crystal, symmetry, theory, result, experiment
cubic intermetallic ErMg₃, "Fm-3m, cubic", "PBEsol, harmonic", edge ratio ν_high/ν_low of the lowest-frequency vibrational band gap calculated with PBEsol (1 if no gap opens) 1.65; zero-point vibrational energy calculated with PBEsol 30.6 meV atom⁻¹; vibrational entropy at 298 K (PBEsol) 138.8 J/(mol K), -
W, -, DFT-PBEsol, average linear CTE at room temperature 4.405 10⁻⁶/K; mode-averaged Grüneisen parameter at room temperature 1.696; heat capacity at constant pressure (300 K) 24.19 J/(mol K); standard entropy at 298.15 K 33.02 J/(mol K), "linear thermal expansion coefficient 4.5 10⁻⁶/K (bcc, wire), Grüneisen parameter 1.62 (derived from expansion, compressibility and heat capacity), heat capacity 24.27 J/(mol K) (295 K), standard entropy 33.5 J/(mol K) (bcc, 298 K)"